Computed values

In experiments on KICl2 (P21/c), the volume is 33.47 Å³/atom (diffraction).
Q: What does r2SCAN+rVV10 give for KICl2 (space group P4/mmm)?
A: The volume per atom is 34 A^3/atom.

Task: estimate the r2SCAN+D4 result for ordered NbBr₂.₅Cl₁.₅ (space group Cc).
Answer: density ρ 4.17 g/cc and energy relative to competing phases 53 meV/atom

Q: What does r2SCAN+rVV10 give for HAsO3 (space group P-1)?
A: The E_form is -1.2 eV per atom.

Q: What does SevenNet-0 (machine-learned potential) give for CaZnO2 (space group I41/amd)?
A: The shear modulus (VRH average) is 48.13 GPa, the modulus of elasticity (Hill average) is 127.2 GPa, the elastic stiffness c11 is 165.7 GPa, the elastic stiffness c12 is 62.51 GPa, the elastic stiffness c13 is 98.58 GPa and the elastic stiffness c33 is 271.4 GPa.

Task: estimate the the Bethe-Salpeter equation (on r2SCAN's bands) result for Ba₃SiTeS₄ (space group Pnma).
Answer: BSE binding energy of the lowest singlet exciton 0.430 eV, E(first non-dark singlet) − E(S1) 0.000 meV and singlet–triplet exchange splitting of the lowest exciton 105.9 meV

Q: What does r2SCAN give for SrRuOF₄ (space group C2/c)?
A: The density ρ is 4.23 g/cc, the energy relative to competing phases is 66 meV/atom and the cohesive energy (E_coh) is 4.80 eV per atom.

Q: What does r2SCAN give for O3-type sodium titanium disulfide (remark: the magnetic order is undecided)?
A: The max. atomic moment is 0.77 μ_B, the saturation magnetic polarisation Js is 0.00 T, the modulus of the electron spin polarization P(EF) is 0.0 % and the min(E_non-FM) − EFM is -2 meV per magnetic atom.

Task: estimate the r2SCAN result for intermetallic Nb₂Ni₇Ga₅ (space group P3̄m1).
Answer: total magnetic moment per atom 0.0 μB/atom

Q: What does HSEsol give for Li2BaSiSe4 (space group P3121)?
A: The E_form is -1.4 eV per atom.

Q: What does PET-OMAD-S (machine-learned potential) give for 3R-copper(I) aluminate (external pressure of 6 GPa)?
A: The elastic stiffness c44 is 29.59 GPa, the Hill-averaged Poisson ratio is 0.331, the longitudinal sound speed in the polycrystalline material is 7.618 km/s, the polycrystalline shear wave velocity is 3.830 km/s and the Debye temperature (elastic) is 601.7 K.

Q: What does r2SCAN give for intermetallic LaMgSn (space group I4/mmm)?
A: The volume per atom is 29 A^3/atom.

Q: What does SevenNet-l3i5 (machine-learned potential) give for tantalum vanadium carbide (TaVC₂) (space group P6̄m2)?
A: The lowest zone-centre optic mode frequency (negative when imaginary) is 140.0 1/cm.

Task: estimate the r2SCAN, for the best-conducting or the mean polarisation result for SrIrN (space group P4/mmm).
Answer: photon energy at which the imaginary part of the interband dielectric function reaches 1 (highest-conductivity polarization or polarization average) 1.03 eV and lowest plasmon energy (best-conducting or mean polarization) 4.83 eV

Task: estimate the WC result for β-germanium(IV) nitride (-1.2% biaxial strain parallel to (0001)).
Answer: calculated Eg^dir 2.091 eV

Q: What does r2SCAN give for intermetallic LiZrPt₂ (space group P6₃/mmc)?
A: The density ρ is 12.19 g/cc, the cohesive energy (E_coh) is 5.62 eV per atom and the N(EF) is 0.37 per eV per atom.

Experimentally, unstrained TiAl3 (D0_22, I4/mmm) has a density of 3.369 g/cm³. Experimentally, unstrained TiAl3 (TiAl3 type (DO22), I4/mmm) has a = 3.85, c = 8.6 Å.
Task: estimate the PBEsol result for D022 titanium trialuminide (-0.75% biaxial strain parallel to (001)).
Answer: a 3.786 angstrom, length of lattice vector c 8.581 angstrom, density ρ 3.478 g/cc, nearest-neighbor distance averaged over all atoms 2.677 angstrom, minimum distance from Al to its nearest neighbors 2.677 angstrom and longest Al bond length in the first coordination shell 2.861 angstrom